Calculated properties

Rb3NdTm2Se6 (space group C2/m) by HSE06 (remark: 4f levels left out) => calculated least direct gap 3.21 eV
La2Ir4SnAs3 (space group P-4m2) by r2SCAN => electrons per atom (filled shells, Sn 5s) 1.3, band centre from the Fermi level (filled shells, Sn 5s) -8.10 eV, electrons per atom (filled shells, Sn 5p) 2.5, band centre from the Fermi level (filled shells, Sn 5p) -3.97 eV, electrons per atom (filled shells, As 4s) 1.5, band centre from the Fermi level (filled shells, As 4s) -12.22 eV
RbFeCl4 (space group Pnma) by r2SCAN+U+rVV10 => mean Bader charge (Rb) 0.90 e, mean Bader charge (Fe) 1.61 e, mean Bader charge (Cl) -0.63 e
La2Pd4ZnGa3 (space group P-4m2) by r2SCAN => width of hyperbolic range 0.00 eV, mean interband ε2 from 800 to 2500 nm 39
LiMnInCl6 (space group P4_2nm) by r2SCAN+U => quadrupole coupling size (Mn) 12.1 MHz, highest NQR line (Mn) 3.44 MHz, field gradient Vzz (In) 3.71 ×10²¹ V/m², field gradient's asymmetry (In) 0.86, quadrupole coupling size (In) 69.2 MHz, highest NQR line (In) 10.8 MHz
Rb3TaF8 (space group P6_3mc) by r2SCAN => volume 17.3 Å³ per atom
2H-WS2 (space group P6_3/mmc), fluorine replacing sulfur by r2SCAN+rVV10 with HSE06 band edges => emission width at 300 K (electron capture at charge +1) 0.35 eV
Fe3Si (space group Fm-3m) by HSE06 => bulk modulus 127 GPa
Bi5O2S5 (space group C2/m) by r2SCAN => formation energy -0.54 eV per atom
Sr3LaMg8 (space group R3m) by r2SCAN => interband ε2 (0.5 eV) 98, interband ε2 (0.75 eV) 75, interband ε2 (1 eV) 42, interband ε2 (1.25 eV) 23, interband ε2 (1.5 eV) 15, interband ε2 (2 eV) 8.0
Pm-3m HfRu(100) on P63mc ZnO(10-10) by r2SCAN+rVV10 => shortest distance across 2.00 Å, interface dipole 0.0865 eV
Li2PdBr6 (space group P-31m), neutral lithium on the bromine site, 27-atom supercell, elemental reference states by rVV10 => formation energy -1.21 eV
orthorhombic Tb2TiO5 by r2SCAN => volume 13.6 Å³ per atom
CdZnS2 (space group Pmc2_1), zinc on the cadmium site, in the growth regime where the defect forms most readily by r2SCAN with HSE06 band edges => formation energy with Fermi level in mid gap 0.05 eV
SrIrSb2 (space group Immm) by r2SCAN+rVV10 => volume 24.7 Å³ per atom
YB12 (space group Fm-3m), in the UB12 lattice by r2SCAN => density of states within about 0.4 eV of the Fermi level 0.072 states/eV per atom
La2Pd4Ge3Bi (space group P-4m2) by r2SCAN => unscreened plasma energy of free electrons 4.43 eV, least unscreened plasma energy over polarisations 3.07 eV, lowest plasmon 12.46 eV, plasmonic quality −ε1/ε2 at 633 nm 0.13, sunlight absorbed by an opaque piece 41 %, daylight through a 10 nm film 36 %
ZnGa2Se3S (space group P1) by r2SCAN (remark: signs depend on the cell's orientation) => piezoelectric stress coefficient (e31) -0.01 C/m², piezoelectric stress coefficient (e32) 0.00 C/m², piezoelectric stress coefficient (e33) -0.02 C/m², piezoelectric stress coefficient (e34) 0.02 C/m², piezoelectric stress coefficient (e35) -0.01 C/m², piezoelectric stress coefficient (e36) -0.09 C/m²
Ba6Zn2In (space group Immm) by r2SCAN => formation energy -0.22 eV per atom
Ca2Pt4CuSn3 (space group P-4m2) by r2SCAN => field gradient Vzz (Ca) 2.14 ×10²¹ V/m², field gradient's asymmetry (Ca) 0.10, quadrupole coupling size (Ca) 2.11 MHz, highest NQR line (Ca) 0.452 MHz, field gradient Vzz (Cu) -0.66 ×10²¹ V/m², field gradient's asymmetry (Cu) 0.00
Ti4CoZn3 (space group P4/mmm) by PET-OMat-S (machine-learned potential) => bulk modulus 120 GPa
Sr2IrPtGa4 (space group Amm2), (001) plane strained biaxially by +0.75% by PBEsol => density of states within about 0.2 eV of the Fermi level 0.437 states/eV per atom, energy relative to the unstrained cell 0.982 meV/atom, mean in-plane stress, positive in tension 1.170 GPa
antifluorite Na2S (space group Fm-3m), Ni on Na's site, in the growth that favours it most by r2SCAN with HSE06 band edges => formation energy with Fermi level in mid gap 1.37 eV
Mg5Cu2Ga5 (space group C2/m) by r2SCAN => calculated band gap 0.00 eV
Li5UO6 (space group C2/m) by HSE06 => sizes of the largest moments within atomic spheres (O) 0.22 μB
BaPt2Al9 (space group I4_1/amd) by r2SCAN => mean Bader basin volume (Ba) 24.5 Å³, mean Bader basin volume (Pt) 34.8 Å³, mean Bader basin volume (Al) 13.2 Å³
I-42d CdSnAs2(100) on F-43m CuI(100), fit 2 by r2SCAN+rVV10 (remark: not checked against measurements) => valence offset (film less substrate) 0.10 eV, conduction offset (film less substrate) -1.43 eV
RbSn2Br5 (space group Fmmm), K substituting for Rb, 1 in 4 by SOGGA11 => calculated widest gap near the Fermi level 2.266 eV, calculated gap between filled and empty levels 2.266 eV; vs experiment: undoped RbSn2Br5 (I4/mcm): band gap 3.08 eV (powder, diffuse reflectance)
Mg3P2 (space group P4_2/nmc), 600 K by r2SCAN => lattice thermal conductivity (a) 2.6 W/(m K), lattice thermal conductivity (b) 2.6 W/(m K), lattice thermal conductivity (c) 2.5 W/(m K)
Hg3BeS4 (space group I-42m), (110)-oriented surface, outermost layer S, subsurface 2 Hg, from the bulk band edges by HSE06 => surface electron affinity 5.04 eV
V8GaC4 (space group C2/m) by r2SCAN => shear modulus 88.4 GPa, Young's modulus 233 GPa, Poisson ratio 0.32, density 6.03 g/cm³, hydrostatic bulk modulus 216 GPa, universal anisotropy index 1.4
LaRhCuAl2 (space group P4/nmm) by r2SCAN => bulk modulus 97 GPa